{"formula": "BaWO4 (scheelite, I41/a, Z = 4, 623 K, X-ray powder diffraction)", "source": "lab-measured", "unit cell volume": "405.2 Å³, or 16.88 Å³ per atom"}
{"formula": "GdBiPt (F-43m, 12 atoms per cell, single crystal, X-ray diffraction)", "source": "lab-measured", "unit cell volume": "298.1 Å³, or 24.84 Å³ per atom"}
{"formula": "NdB6 (CaB6 type, Pm-3m, 7 atoms per cell, single crystal, X-ray diffraction)", "source": "lab-measured", "unit cell volume": "70.24 Å³, or 10.03 Å³ per atom"}
{"formula": "SrMg2 (MgZn2 type (C14), P63/mmc, 12 atoms per cell)", "source": "lab-measured", "unit cell volume": "376.8 Å³, or 31.40 Å³ per atom"}